Calculated properties

## Sb1 Sc1 Ti2 (Cmcm)
r2SCAN results
total magnetic moment per atom: 0.00 μB/atom

## bismuth selenochloride (P63mc)
vdW-DF-cx results
remark: without LO-TO splitting
highest optical phonon frequency at Γ: 217 1/cm

## calcium peroxide (Pna21)
r2SCAN results
rms atomic displacement of calcium per Cartesian direction at 298 K: 0.078 Å
rms atomic displacement of oxygen per Cartesian direction at 298 K: 0.089 Å

## K2 S2 Zn1 (Ibam)
r2SCAN+rVV10 results
ΔE(VB1–VB2): 0.00 eV

## C30H14F10 (P-1)
r2SCAN+rVV10 shifted to the HSE06 gap results
energy at which direct absorption first reaches 10 per micrometre: 2.04 eV
ideal solar conversion efficiency of a 0.5 micron thick PV cell without phonon-assisted absorption: 19.9 %

## Cd2Sn2Sb3As (C2)
r2SCAN+rVV10 results
stiffness coefficient c46: 0.0 GPa

## Mg5AgAl (C2/c)
r2SCAN results
theoretical density: 2.94 g/cm³

## potassium zinc pyrophosphate (P42/mnm)
r2SCAN results
average volume per atom: 14.6 Å³ per atom
measured: volume = 14.56 Å³/atom (diffraction)

## orthorhombic strontium stannate (Pnma), O_i defect, under the most favorable growth conditions for the defect
r2SCAN with HSE06 band edges results
remark: further charges may be stable
defect formation energy at the valence band maximum (q = +1): 2.04 eV
defect formation energy at the valence band maximum (q = 0): 3.02 eV
defect formation energy at the valence band maximum (q = -1): 6.29 eV
defect formation energy at the valence band maximum (q = -2): 9.20 eV

## Cu1 Ga1 Mg1 Rh1 (F-43m)
r2SCAN results
L* (CIELAB colour): 74
CIELAB a*: 2
yellowness (b*): 15
CIELAB chroma: 15

## monolayer GeS on MoSi2(110)
r2SCAN+rVV10 results
remark: the sheet didn't stay whole
unrelaxed work of adhesion: 1.403 J/m2
monolayer–substrate separation: 2.491 Å
work function Φ of the contact: 4.147 eV
change in E_vac after adding the 2D layer: 0.101 eV

## Au2 Pt1 Sc5 (Pbam)
r2SCAN results
Sc 3d electron count per atom (filled states): 1.9
EF-referenced center of mass of the occupied Sc 3d partial DOS: -1.94 eV
Pt 5d electron count per atom (filled states): 8.9
EF-referenced center of mass of the occupied Pt 5d partial DOS: -4.09 eV
Au 5d electron count per atom (filled states): 9.5
EF-referenced center of mass of the occupied Au 5d partial DOS: -5.22 eV

## Fm-3m TiN(100) on Pnnm FeAs2(101)
r2SCAN+rVV10 results
shortest interatomic distance across the interface: 1.95 Å
interface dipole potential: -1.75 eV

## GeSi3 (Pmmn), (001) surface, 10.9 Å film, hydrogen-capped
HSE12 results
calculated lowest direct bandgap: 2.064 eV

## Li10Zn4O9 (P42/nmc)
r2SCAN results
Pugh ratio (K/G): 1.70
longitudinal speed of sound: 7.19 km/s
sound velocity vT (shear mode): 4.13 km/s
Debye sound velocity vD: 4.58 km/s
Debye characteristic temperature: 647 K
minimum lattice thermal conductivity: 1.9 W m-1 K-1

## rutile RuO2(101)/hexagonal Ti2AlC(0001) junction
r2SCAN+rVV10 results
interface separation energy: 5.88 J/m2
shortest interatomic distance across the interface: 1.90 Å
Φ(RuO2) − Φ(Ti2AlC): 0.489 eV